DFT results

1. Cu$_3$F$_8$Se in C222: PBEsol largest local spin magnetic moment μ$_{spin}$ 0.334 μ_B
2. NiTa2O6 in P-421m: mBJ largest local spin magnetic moment μ$_{spin}$ 1.802 μ_B; vs observed: NiTa2O6 (P42/mnm): ordered moment = 1.6 μB (for Ni, 1.5 K, neutron powder diffraction)
3. HoCsSe2 in R-3m: PBEsol largest local spin magnetic moment μ$_{spin}$ 3.787 μ_B
4. manganese nickel germanide MnNiGe in P6$_3$/mmc, spiral order, spins rotating in 90° steps: rVV10 largest local spin magnetic moment μ$_{spin}$ 2.793 μ_B
5. C4H12Br4FeP in F-43m, +1% biaxial strain in the (001) plane: DSH largest local spin magnetic moment μ$_{spin}$ 4.361 μ_B
6. titanium silver fluoride TiAgF$_6$ in P-1, +0.5% (001) biaxial strain: PBEsol largest local spin magnetic moment μ$_{spin}$ 0.593 μ_B, E$_{strained}$ − E$_{unstrained}$ 0.036 meV per atom, average in-plane stress (tensile positive) 0.070 GPa
7. Cl$_4$MoOTl in C2, -0.75% (100) biaxial strain: vdW-DF-C09 largest local spin magnetic moment μ$_{spin}$ 0.737 μ_B, E$_{strained}$ − E$_{unstrained}$ 0.467 meV per atom, average in-plane stress (tensile positive) -0.443 GPa
8. CsMnAs in P4/nmm, Al substituting for Mn, 1 in 8: SOGGA11 largest local spin magnetic moment μ$_{spin}$ 3.527 μ_B
9. CrAl intermetallic in Pnma: PBEsol (remark: doubtful) largest local spin magnetic moment μ$_{spin}$ 0.216 μ_B
10. Rh$_2$Ni$_3$ intermetallic in Immm, +1.5% (001) biaxial strain: BEEF-vdW (remark: doubtful) largest local spin magnetic moment μ$_{spin}$ 0.715 μ_B
11. rubidium ruthenium fluoride (Rb2RuF6) in P-3m1: mBEEF largest local spin magnetic moment μ$_{spin}$ 1.642 μ_B
12. Bi$_2$Br$_2$MgMnS$_4$ in C2/m: r2SCAN (remark: not the ground state) largest local spin magnetic moment μ$_{spin}$ 4.474 μ_B
13. vanadium(IV) telluride (VTe$_2$) in P-6m2, +2% (0001) biaxial strain: LDA largest local spin magnetic moment μ$_{spin}$ 1.098 μ_B
14. O$_7$Si$_2$Ti$_2$ in C2/m, in the Sc$_2$Si$_2$O$_7$ lattice: HSE06 largest local spin magnetic moment μ$_{spin}$ 0.907 μ_B
15. titanium bismuth iron oxide TiBi$_2$FeO$_6$ in R3: HSE06 largest local spin magnetic moment μ$_{spin}$ 3.546 μ_B
16. aluminum vanadium oxide Al$_3$VO$_6$ in Cm: HSE06 largest local spin magnetic moment μ$_{spin}$ 1.861 μ_B
17. cubic perovskite TlNiF3 in Pm-3m, +2% biaxial strain in the (110) plane, other dimensions held: Hartree-Fock (remark: doubtful: the result may have an error that comes from the set-up or the analysis) largest local spin magnetic moment μ$_{spin}$ 1.923 μ_B
18. beta-oxygen in R-3m: TPSS largest local spin magnetic moment μ$_{spin}$ 0.801 μ_B
19. MoS$_2$Se$_4$V$_2$ in P3m1: HSEsol largest local spin magnetic moment μ$_{spin}$ 1.202 μ_B
20. neodymium gallium oxide (NdGaO$_3$) in Pnma, +1% (001) biaxial strain: LAK largest local spin magnetic moment μ$_{spin}$ 2.731 μ_B; vs observed: NdGaO3 (Pnma): ordered moment = 1.1 μB (for Nd, roughly, below about 1 K, by neutron diffraction, on a powder)
21. Ca$_4$F$_2$O$_3$ in C2/m, $\mathrm{N_{O}}$ center (6-fold site), site fraction 1/9: r2SCAN (remark: doubtful: two programs disagree under PBEsol) largest local spin magnetic moment μ$_{spin}$ 0.807 μ_B
22. potassium iron silver fluoride KFeAgF$_6$ in C2, (100) surface plane, 8.8 Å thick layer: HSE12 largest local spin magnetic moment μ$_{spin}$ 4.371 μ_B
23. wolframite-type manganese(II) molybdate: PBEsol+U largest local spin magnetic moment μ$_{spin}$ 4.487 μ_B
24. Fr$_2$I$_5$MoO in I4mm, [110] axis strained uniaxially by -4.5%: PBEsol+U (remark: not the ground state) largest local spin magnetic moment μ$_{spin}$ 1.045 μ_B
25. NaCuMnSe2 in P3m1: PBEsol0 largest local spin magnetic moment μ$_{spin}$ 4.462 μ_B
26. americium(IV) oxide (AmO$_2$) in P4$_2$/mnm: PBEsol largest local spin magnetic moment μ$_{spin}$ 5.225 μ_B, energy relative to the fluorite phase 130.6 meV per atom
27. tantalum vanadium molybdenum oxide TaV$_2$MoO$_6$ in R3: PBEsol+SOC (remark: doubtful) largest local spin magnetic moment μ$_{spin}$ 2.007 μ_B, largest absolute orbital contribution to an atom's magnetic moment 0.047 μ_B
28. potassium manganese vanadium fluoride KMnVF$_6$ in P312, -1% (0001) biaxial strain: LDA+U largest local spin magnetic moment μ$_{spin}$ 4.661 μ_B
29. BaAu2VSe4 in I222, spins alternating (001) planes: HSE06 largest local spin magnetic moment μ$_{spin}$ 1.149 μ_B
30. manganese rhodium chloride MnRhCl$_6$ in C2, spiral order, spins rotating in 120° steps: LDA+U largest local spin magnetic moment μ$_{spin}$ 3.914 μ_B, energy difference ΔE with respect to the FM-initialised solution 2.991 meV per Mn atom
31. MnCoAl4O8 in F-43m: HSE06 (remark: not the ground state) largest local spin magnetic moment μ$_{spin}$ 4.511 μ_B
32. potassium osmium bromide KOsBr$_6$ in R-3m, at 1 GPa: HSE06 largest local spin magnetic moment μ$_{spin}$ 2.206 μ_B